Simulation summary

formula & space group & method & result & observed \\
\hline
NiAsSe & P213 & r2SCAN & unscreened plasma energy ħω_pl 3.6 eV; r.m.s. band velocity at the Fermi level 0.40 ×10⁶ m/s; DOS at EF summed over both spin channels 0.52 per eV per atom; λep 0.26; transport electron-phonon coupling constant 0.26; phonon energy at which the cumulative transport electron-phonon coupling reaches half its total 19 meV & - \\
CaLaAgSi3 & Fmmm & r2SCAN & unscreened plasma energy ħω_pl 3.1 eV; r.m.s. band velocity at the Fermi level 0.44 ×10⁶ m/s; DOS at EF summed over both spin channels 0.41 per eV per atom; λep 0.51; transport electron-phonon coupling constant 0.51; phonon energy at which the cumulative transport electron-phonon coupling reaches half its total 16 meV & - \\
BaAl2Si2 & Cmcm & r2SCAN & unscreened plasma energy ħω_pl 2.2 eV; r.m.s. band velocity at the Fermi level 0.53 ×10⁶ m/s; logarithmic average phonon frequency ω_log 12 meV; coupling-weighted RMS phonon energy 19 meV; electron-phonon coupling constant λ times mean square phonon energy 160 meV²; energy below which phonons contribute 50% of the EPC constant λ 11 meV & - \\
C49 ZrSi2 & - & r2SCAN & unscreened plasma energy ħω_pl 3.7 eV; r.m.s. band velocity at the Fermi level 0.66 ×10⁶ m/s; logarithmic average phonon frequency ω_log 28 meV; coupling-weighted RMS phonon energy 32 meV; electron-phonon coupling constant λ times mean square phonon energy 230 meV²; energy below which phonons contribute 50% of the EPC constant λ 30 meV & - \\
Hf2Si & I4/mcm & r2SCAN & plasma frequency along the a axis 2.8 eV; ħω_p,c 4.8 eV & - \\
Ta3CoAl2C & Fd-3m & r2SCAN & unscreened plasma energy ħω_pl 2.4 eV; r.m.s. band velocity at the Fermi level 0.30 ×10⁶ m/s; logarithmic average phonon frequency ω_log 20 meV; coupling-weighted RMS phonon energy 32 meV; electron-phonon coupling constant λ times mean square phonon energy 270 meV²; energy below which phonons contribute 50% of the EPC constant λ 17 meV & - \\
MnCoIrGe & F-43m & PBEsol & Drude plasma energy ħω_p in the majority-spin channel 4.5 eV; majority-spin density of states at the Fermi level 0.26 per eV per atom; λep for majority-spin carriers 0.33; majority-spin transport electron-phonon coupling constant 0.33 & - \\
Heusler YCu2In & Fm-3m & r2SCAN & unscreened plasma energy ħω_pl 5.0 eV; r.m.s. band velocity at the Fermi level 0.70 ×10⁶ m/s; DOS at EF summed over both spin channels 0.35 per eV per atom; λep 0.36; transport electron-phonon coupling constant 0.38; phonon energy at which the cumulative transport electron-phonon coupling reaches half its total 10 meV & - \\
YNi2B2C & I4/mmm & r2SCAN & unscreened plasma energy ħω_pl 4.8 eV; r.m.s. band velocity at the Fermi level 0.38 ×10⁶ m/s; DOS at EF summed over both spin channels 0.64 per eV per atom; λep 0.75; transport electron-phonon coupling constant 0.88; phonon energy at which the cumulative transport electron-phonon coupling reaches half its total 22 meV & plasma energy 4.25 eV (reflectance and EELS) \\
Pt2CuIn & P4/mmm & r2SCAN & plasma frequency along the a axis 4.6 eV; ħω_p,c 6.2 eV & - \\
Sc6Te2S & C2/m & PBEsol + spin-orbit coupling & unscreened plasma energy ħω_pl 2.3 eV; r.m.s. band velocity at the Fermi level 0.25 ×10⁶ m/s; logarithmic average phonon frequency ω_log 17 meV; coupling-weighted RMS phonon energy 21 meV; electron-phonon coupling constant λ times mean square phonon energy 120 meV²; energy below which phonons contribute 50% of the EPC constant λ 19 meV & - \\
YNi6Si4 & P-6m2 & r2SCAN & plasma frequency along the a axis 3.1 eV; ħω_p,c 4.2 eV & - \\
BaCaMg17 & R3m & r2SCAN & plasma frequency along the a axis 3.6 eV; ħω_p,c 3.7 eV & - \\
Sr2Cu2Zn & Immm & r2SCAN & plasma frequency along the a axis 5.1 eV; ωp (E ∥ b) 3.9 eV; ħω_p,c 3.0 eV & - \\
MoP2 & Cmc21 & r2SCAN & plasma frequency along the a axis 2.1 eV; ωp (E ∥ b) 1.8 eV; ħω_p,c 2.4 eV & - \\
SmRh3C & Pm-3m & r2SCAN & unscreened plasma energy ħω_pl 2.5 eV; r.m.s. band velocity at the Fermi level 0.53 ×10⁶ m/s; DOS at EF summed over both spin channels 0.12 per eV per atom; λep 0.19; transport electron-phonon coupling constant 0.14; phonon energy at which the cumulative transport electron-phonon coupling reaches half its total 16 meV & - \\
Hf2NbC3 & P-3m1 & r2SCAN & unscreened plasma energy ħω_pl 4.8 eV; r.m.s. band velocity at the Fermi level 0.65 ×10⁶ m/s; DOS at EF summed over both spin channels 0.25 per eV per atom; λep 0.54; transport electron-phonon coupling constant 0.64; phonon energy at which the cumulative transport electron-phonon coupling reaches half its total 24 meV & - \\
Ca2IrSi & R3m & PBEsol + spin-orbit coupling & plasma frequency along the a axis 4.3 eV; ħω_p,c 2.8 eV & - \\
Sc4RhIr2 & R-3m & PBEsol + spin-orbit coupling & plasma frequency along the a axis 3.2 eV; ħω_p,c 3.7 eV & - \\
BaAu & Pnma & PBEsol + spin-orbit coupling & plasma frequency along the a axis 2.1 eV; ωp (E ∥ b) 2.7 eV; ħω_p,c 2.4 eV & - \\
C15 YIr2 & Fd-3m & r2SCAN & unscreened plasma energy ħω_pl 2.6 eV; r.m.s. band velocity at the Fermi level 0.30 ×10⁶ m/s; DOS at EF summed over both spin channels 0.50 per eV per atom; λep 0.35; transport electron-phonon coupling constant 0.42; phonon energy at which the cumulative transport electron-phonon coupling reaches half its total 11 meV & - \\
CuAu3 & Pm-3m & r2SCAN & unscreened plasma energy ħω_pl 7.5 eV; r.m.s. band velocity at the Fermi level 1.11 ×10⁶ m/s; DOS at EF summed over both spin channels 0.28 per eV per atom; λep 0.23; transport electron-phonon coupling constant 0.24; phonon energy at which the cumulative transport electron-phonon coupling reaches half its total 9.5 meV & - \\
A15 Zr3Au & Pm-3n & PBEsol + spin-orbit coupling & unscreened plasma energy ħω_pl 3.8 eV; r.m.s. band velocity at the Fermi level 0.32 ×10⁶ m/s; logarithmic average phonon frequency ω_log 15 meV; coupling-weighted RMS phonon energy 16 meV; electron-phonon coupling constant λ times mean square phonon energy 170 meV²; energy below which phonons contribute 50% of the EPC constant λ 15 meV & - \\
Mg5PdAg4 & P4/mmm & r2SCAN & plasma frequency along the a axis 8.1 eV; ħω_p,c 7.7 eV & - \\